Simulation summary

HSE06 hybrid DFT gives the (11-20) facet of intermetallic SrAgIn2 (space group R-3m) (7.0 Å film) a DOS near EF (about ±0.2 eV) of 0.369 states/eV per atom. DFT (PBEsol) predicts that gallium tin oxide (GaSnO3) (space group P-31m) has a bulk modulus K of 100 GPa. r2SCAN+rVV10 gives Y6ZnTe3Se2 (space group C2/m) a bare Drude plasma energy of 3.16 eV, an unscreened plasma energy (minimum over polarisation directions) of 2.66 eV, a lowest bulk plasmon energy of 15.82 eV, a solar energy absorption of an opaque layer of 60 %, a luminous transmittance of a 10 nm thick film of 53 % and an energy width ΔE of the hyperbolic window of 0.00 eV. PET-OMAD-S (machine-learned potential) gives Cu2CdSnS3Se (space group P1) an energy relative to the Cm ordering with 67% unlike pairs of 3.589 meV/atom. HSE06 hybrid DFT predicts that Na3LiCrSbO6 (space group C2) has a maximum magnitude of the atomic-sphere moment μ(Cr) of 2.50 Bohr magnetons. r2SCAN+rVV10 with HSE06 band edges predicts that a V_Bi center in bismuth indium telluride (BiInTe2) (space group R3m) (remark: further charges may be stable; The perfect crystal gains by a distortion that a defect or a carrier set off in another calculation, so it is probably unstable at 0 K, and these numbers are for the undistorted form) has a (0/−) charge transition level above the VBM of 0.00 eV, a (0/−) charge transition level below the CBM of 0.15 eV, a (−/2−) charge transition level above the VBM of 0.00 eV, a (−/2−) charge transition level below the CBM of 0.14 eV, a (2−/3−) charge transition level above the VBM of 0.01 eV and a (2−/3−) charge transition level below the CBM of 0.14 eV. r2SCAN meta-GGA gives LaAsS (space group Pnma) a V/N of 24 Å³ per atom. r2SCAN+rVV10 with HSE06 band edges gives Amm2 La4O4Se3(100) on C2/m Gd3BiO3(001) (remark: 4f levels left out) a valence band lineup (La4O4Se3 measured from Gd3BiO3) of -1.85 eV and a conduction band lineup (La4O4Se3 measured from Gd3BiO3) of -0.240 eV. r2SCAN+rVV10 gives HfGeTe (space group P4/nmm) a per-atom electron population of the occupied Te(5p) states of 4.4 and an EF-referenced center of mass of the occupied Te 5p partial DOS of -3.28 eV. r2SCAN meta-GGA gives titanium iron silicide (TiFeSi) (space group Amm2) a plasma energy of 2.32 eV, an rms band velocity at the Fermi level of 2.49 ×10⁵ m/s, a ρ·λ of 24.0 ×10⁻¹⁶ Ω m², a lowest Drude plasma frequency of 1.67 eV, a largest principal value of ωp of 3.15 eV and a product of bulk resistivity and mean free path (ρ0λ) along the optimal axis of 13.7 ×10⁻¹⁶ Ω m². r2SCAN+rVV10 gives α-iodic acid a splitting of the top two valence bands of 0.00 eV. r2SCAN+rVV10 gives the iridium(111)/Hf-terminated orthorhombic perovskite-type strontium hafnate (101) interface (remark: this method failed a lab check: a work of adhesion's change between two substrates) an interfacial cleavage energy of 1.55 J m⁻², a work of adhesion (limited to the metal's work of cohesion) of 1.55 J m⁻² and a contact angle of 118 degrees. r2SCAN meta-GGA predicts that recoil-free γ-ray resonance absorption by tin-119 in intermetallic Sr3Au4Sn2 (space group C2/m) has an isomer shift (IS) at the Sn site relative to CaSnO3 or SnO2 of 2.03 mm/s, a Sn quadrupole splitting of -1.28 mm/s, a Vzz at the Sn nucleus of 14.8 ×10²¹ V/m² and an EFG asymmetry parameter η at the Sn site of 0.49. HSE06 hybrid DFT predicts that lithium protactinium molybdenum oxide (Li2PaMoO6) (space group P-1) has a maximum magnitude of the atomic-sphere moment μ(Mo) of 0.50 Bohr magnetons. r2SCAN+rVV10 predicts that C12H4O2S5 (space group P-1) has a ΔEf of 0.0 eV atom⁻¹. r2SCAN+SOC predicts that holes in VN (space group I41md) (remark: The undoped crystal's own electrons and holes change the coefficient by 10 μV/K or more up to 10¹⁹ per cm³ at 300 K, up to 10²⁰ at 600 K and up to 10²⁰ at 900 K, and the second set's often at heavier doping and lower temperature too. Those values hang on the gap, and on giving electrons and holes the same relaxation time. r2SCAN usually makes a gap too narrow. HSE06 gives these bands a gap of 0.34 eV) has a highest power factor normalised by the relaxation time at room temperature of 6.7 ×10¹⁰ W/(m K² s), a highest power factor normalised by the relaxation time at 600 K of 23 ×10¹⁰ W/(m K² s) and a highest power factor normalised by the relaxation time at 900 K of 49 ×10¹⁰ W/(m K² s). SevenNet-l3i5 (machine-learned potential) predicts that a neutral V_Fe center in intermetallic FeCo5Ga2 (space group I4/mmm) (32-atom cell, from the pure elements) has a ΔEf of 1.8 eV. r2SCAN meta-GGA predicts that intermetallic Ti5MoNi4 (space group P4/mmm) has a C11 of 232 GPa, a C12 of 150 GPa, a C13 of 127 GPa, a C33 of 233 GPa, a C44 of 44.3 GPa and a C66 of 53.8 GPa. r2SCAN+D3(BJ) gives downeyite (selenium dioxide) an a-axis lattice constant of 8.329 Å, a c of 5.073 Å, a volumetric mass density of 4.189 g/cc and an average nearest-neighbor distance ⟨dNN⟩ of 1.687 Å. Measurements on it find a = 8.322, c = 5.054 Å (139 K, diffraction) and a density of 4.161 g/cm³ (downeyite, X-ray). CCSD(T) embedded in RPA+ predicts that Ni_i diffusion in Y3Al5O12 (YAG) (garnet, neutral charge state) (remark: this method missed its lab check) has an energy barrier for migration in three dimensions of 0.63 eV. r2SCAN meta-GGA gives lanthanum platinum germanide (La3Pt4Ge2) (space group C2/m) a C11 of 135 GPa, a C12 of 96.1 GPa, a C13 of 83.8 GPa, a C22 of 176 GPa, a C23 of 106 GPa and a C33 of 137 GPa. r2SCAN meta-GGA gives manganese indium plutonium oxide (MnIn2PuO8) (space group Cmmm) a V/N of 12 Å³ per atom. r2SCAN meta-GGA predicts that EuAl2Si2 (space group P-3m1) has an imaginary part of the interband dielectric function at 3 eV of 22 and an imaginary part of the interband dielectric function at 5 eV of 12. r2SCAN meta-GGA predicts that lanthanum germanide (La2Ge3) (space group P-1) has a per-atom electron population of the occupied La(5d) states of 2.1, an EF-referenced center of mass of the occupied La 5d partial DOS of -2.32 eV, a per-atom electron population of the occupied La(4f) states of 0.2, an EF-referenced center of mass of the occupied La 4f partial DOS of -1.49 eV, a per-atom electron population of the occupied Ge(4s) states of 1.4 and an EF-referenced center of mass of the occupied Ge 4s partial DOS of -8.22 eV. r2SCAN+rVV10 gives Sc3AsSe2 (space group Immm) a lowest antisite pair formation energy of 9.72 eV. r2SCAN+DMFT at 600 K with no U on the anions gives praseodymium titanium nitride (PrTiN2) (space group Pmmn) (double counting: following, bands: r2scan, kelvin: 600, wavelength: 5000) (remark: 4f levels left out) an energy gap of the paramagnetic phase in the DMFT optical-response calculation of 0.0 eV, a reflectance at a wavelength of 5000 nm from dynamical mean-field theory of 93 %, an α_DMFT(λ = 5000 nm) of 37.4 per μm, a ratio of DMFT to DFT optical spectral weight up to 0.5 eV of 101 %, a solar-weighted absorptance of a smooth, flat surface from dynamical mean-field theory of 57 % and a visible light transmittance of a 10 nm metal film (DMFT) of 57 %. r2SCAN meta-GGA gives calcium palladium zinc antimonide (Ca2Pd4ZnSb3) (space group P-4m2) a bare Drude plasma energy of 4.31 eV, an unscreened plasma energy (minimum over polarisation directions) of 3.67 eV, a lowest bulk plasmon energy of 13.35 eV, a Q_LSP (−ε′/ε″) at 633 nm of 0.67, a solar energy absorption of an opaque layer of 40 % and a luminous transmittance of a 10 nm thick film of 45 %. r2SCAN+rVV10 with HSE06 band edges predicts that a Cr_Cd center in CdTe (cadmium telluride) has a 0–0 transition energy for electron capture starting from charge state +1 of 1.18 eV, a lattice relaxation energy for electron capture by the +1 charge state of 0.18 eV, an avg. phonon energy (e⁻ capture at q = +1) of 15 meV, a lower bound on the Huang–Rhys factor S for electron capture in charge state +1 of 12.4, a classical energy barrier to non-radiative electron capture by the defect in charge state +1 of 1.38 eV and a vertical emission energy for radiative electron capture by the +1 state of 1.00 eV. r2SCAN meta-GGA predicts that Fe2CoPtNi2 (space group P4mm) (-2.4% biaxial strain in the (110) plane) has a DOS near EF (about ±0.2 eV) of 0.827 states/eV per atom, a spin polarization around the Fermi energy of -65.13 %, a maximum local spin moment of 3.067 Bohr magnetons, an energy relative to the unstrained structure of 7.048 meV/atom and an average of the two in-plane principal stresses (tension taken as positive) of -4.094 GPa. r2SCAN+rVV10 and r2SCAN predicts that B2S2O9 (space group C2) has a dominant Raman mode frequency of 1024 cm-1, a percent of the area under the Raman spectrum due to the strongest band of 16, a Raman efficiency of the strongest peak of 35 ×10⁻⁹ per cm per sr, a differential Raman cross section per unit volume summed over all lines of 220 ×10⁻⁹ per cm per sr and a mean ε∞ of 2.59. r2SCAN meta-GGA predicts that Ba(ClO4)2 (barium perchlorate) (space group Fddd) has an αe of 4.76, a polaron binding energy E_pol (electron) of 157 meV, an effective mass of the electron polaron of 2.1 m₀, a dimensionless Fröhlich hole–phonon coupling constant of 17.9 and an effective LO phonon energy ħω_LO of 31 meV. r2SCAN+rVV10 predicts that IrBr3 (iridium(III) bromide) (space group C2/m) (at 300 K) has an upper cut-off frequency enclosing 50% of the integrated spectral thermal conductivity κ(ω) for 100 nm grains of 48 cm-1 and an upper cut-off frequency enclosing 90% of the integrated spectral thermal conductivity κ(ω) for 100 nm grains of 99 cm-1.